{"compound": "TiTa7Fe4Ir6Sn8", "space_group": "#115", "method": "r2SCAN", "enthalpy of formation [eV/atom]": -0.4}
{"compound": "BaGaSnH", "space_group": "P3m1", "method": "r2SCAN", "longitudinal piezoelectric e constant maximised over direction [C/m²]": 0.46, "largest longitudinal piezoelectric charge coefficient [pC/N]": 11.1, "maximum shear piezoelectric response d_shear [pC/N]": 11.1, "hydrostatic charge coefficient dh (absolute value) [pC/N]": 3.5, "effective g33 along the optimum direction [mV m/N]": 74.6, "maximum thickness-mode electromechanical coupling coefficient k_t² [%]": 2.6}
{"compound": "SrHAt", "space_group": "#129", "method": "r2SCAN+rVV10", "energy above hull (E_hull) [meV per atom]": 0.0, "density [g/cm3]": 5.95, "E_form (SOC) [eV/atom]": -1.172}
{"compound": "Sr2IrCu", "space_group": "#160", "method": "r2SCAN+rVV10", "unscreened Drude plasma frequency ħω_p [eV]": 2.35, "lowest bare plasma energy over all polarisations [eV]": 2.13, "lowest plasmon energy [eV]": 6.45, "solar absorptance αs (opaque) [%]": 49, "T_vis of a 10 nm film [%]": 38, "width of the hyperbolic region [eV]": 0.00}
{"compound": "LiZn(110) on AgInSe2(110)", "method": "r2SCAN+rVV10", "remark": "this method failed a lab check: work of separation", "work of separation (WoS) [J/m2]": 1.57}
{"compound": "Na2CeNpBr8", "space_group": "#2", "method": "r2SCAN+U shifted to the HSE06 gap", "n(0)": 1.73, "electronic part of the relative permittivity (εel)": 3.00, "index of refraction n for 589 nm light": 1.76, "birefringence Δn at long wavelengths": 0.075, "Δn at 589 nm": 0.087, "Abbe number": 32}
{"compound": "FeF6", "space_group": "C2/c", "method": "r2SCAN+U+rVV10", "calculated change in the smallest direct energy gap per unit volumetric strain [eV]": 0.97, "normalized volume derivative of the magnetic moment, (V/M)(dM/dV)": 0.01, "bulk modulus under hydrostatic loading [GPa]": 6.7}
{"compound": "Co2BiSbO6", "space_group": "#148", "method": "HSE06", "largest local spin magnetic moment μ_spin [μB]": 2.692}
{"compound": "ternary skutterudite Ge3Ir2Se3", "space_group": "R-3", "method": "HSE06", "calculated band gap [eV]": 1.4}
{"compound": "Hf3Fe8In", "space_group": "R3m", "method": "r2SCAN with spin–orbit coupling", "orbital moment of In for c-axis magnetisation [μB]": 0.001, "orbital magnetic moment of indium with spins along the a axis [μB]": 0.002}
{"compound": "KZnP", "system": "thin (11-20)-oriented layer, slab thickness of about 10 Å, indexed in the ordered cell, K atoms nearest the surface replaced with Cs", "method": "PBEsol", "E_vac − E_VBM [eV]": 3.2}
{"compound": "Hg2GeSiAs4", "space_group": "#82", "system": "As-site O (O_As)", "method": "r2SCAN+rVV10 with HSE06 band edges", "charge-state transition level (+1/0) referenced to the VBM [eV]": 0.09, "charge-state transition level (+1/0) under the CBM [eV]": 0.00}
{"compound": "Sc3SiC", "space_group": "Cmcm", "method": "r2SCAN", "average atomic basin volume of scandium from Bader analysis [Å^3]": 12.1, "average atomic basin volume of silicon from Bader analysis [Å^3]": 32.0, "average atomic basin volume of carbon from Bader analysis [Å^3]": 18.3}
{"compound": "(NH4)2VOF4", "space_group": "#33", "method": "r2SCAN+U+rVV10", "average N Bader charge [e]": -1.17, "average H Bader charge [e]": 0.51, "average V Bader charge [e]": 2.25, "average O Bader charge [e]": -0.92, "average F Bader charge [e]": -0.76}
{"compound": "L21 Au2MnIn", "method": "r2SCAN", "normalized volume derivative of the magnetic moment, (V/M)(dM/dV)": 0.32, "bulk modulus under hydrostatic loading [GPa]": 111}
{"compound": "In2GaN3", "space_group": "#164", "system": "biaxial ε∥ = -1%, (0001) plane", "method": "PBEsol", "frequency of the lowest Γ-point optical mode (negative values denote imaginary frequencies) [cm-1]": 109.5, "average κL at room temperature [W/m-K]": 4.892, "lattice thermal conductivity κ⊥ (normal to c) at room temperature [W/m-K]": 4.726, "lattice thermal conductivity κL along c at room temperature [W/m-K]": 5.224, "average lattice thermal conductivity of the isotopically pure crystal at room temperature [W/m-K]": 4.898}
{"compound": "delta′-niobium(III) nitride", "method": "r2SCAN", "upper limit of the phonon spectrum [cm-1]": 664, "centroid of the phonon DOS [cm-1]": 392, "Debye temperature from the mean phonon frequency [K]": 752, "width of the largest phonon bandgap [cm-1]": 96, "vibrational zero-point energy [meV per atom]": 72.9, "mass-specific isochoric heat capacity at 298 K [kJ/(kg K)]": 0.343, "experimental value": "NbN (hexagonal epsilon-NbN, P63/mmc): Debye temperature = 738 K (ceramic, 300 K, from elastic constants, ultrasonic interferometry)"}
{"compound": "Mg2Au4ZnIn", "space_group": "#166", "method": "r2SCAN", "ε′(633 nm)": -26, "imaginary relative permittivity (2nk) at 633 nm": 27}
{"compound": "HfZrRu2P2", "space_group": "#115", "method": "PET-OMAD-S (machine-learned potential)", "G_VRH [GPa]": 22.54, "aggregate Young's modulus Y (VRH) [GPa]": 64.57, "C11 [GPa]": 193.1, "C12 [GPa]": 136.4, "C13 [GPa]": 144.7, "C33 [GPa]": 188.3}
{"compound": "MgMnPt6", "space_group": "#123", "method": "r2SCAN", "occupation n_3d per Mn atom": 5.5, "barycentre of the filled part of the Mn 3d band referenced to the Fermi energy [eV]": -2.85, "occupation n_5d per Pt atom": 9.0, "barycentre of the filled part of the Pt 5d band referenced to the Fermi energy [eV]": -3.41}
{"compound": "Rb2ZnH4", "space_group": "#62", "system": "Rb-site Ba (Ba_Rb), Wyckoff 4c, x = 0.02, y = 0.25, z = 0.18", "method": "HSE06", "remark": "further charges may be stable", "charge-state transition level (+1/0) referenced to the VBM [eV]": 4.55, "charge-state transition level (+1/0) under the CBM [eV]": 0.65}
{"compound": "Y3InC", "space_group": "#221", "system": "free carriers (electrons)", "method": "HSE06 with spin–orbit coupling", "Seebeck coefficient α for a doping density of 1e+18/cm³ at 600 K [uV/K]": -32, "Seebeck coefficient α for a doping density of 1e+19/cm³ at 600 K [uV/K]": -34, "Seebeck coefficient α for a doping density of 1e+20/cm³ at 600 K [uV/K]": -52, "Seebeck coefficient α for a doping density of 1e+21/cm³ at 600 K [uV/K]": -56}
{"compound": "TiPtGe", "space_group": "P4/nmm", "method": "PBEsol", "density of states N(E) averaged over approximately EF ± 0.4 eV [states/eV per atom]": 0.384, "energy per atom referenced to the F-43m atomic arrangement [meV per atom]": 336.7}
{"compound": "PbNiIn2O6", "space_group": "R3", "method": "r2SCAN+U", "Pb-site Vzz [×10²¹ V/m²]": 9.20, "lead electric field gradient (EFG) asymmetry parameter": 0.00, "Ni-site Vzz [×10²¹ V/m²]": 0.00}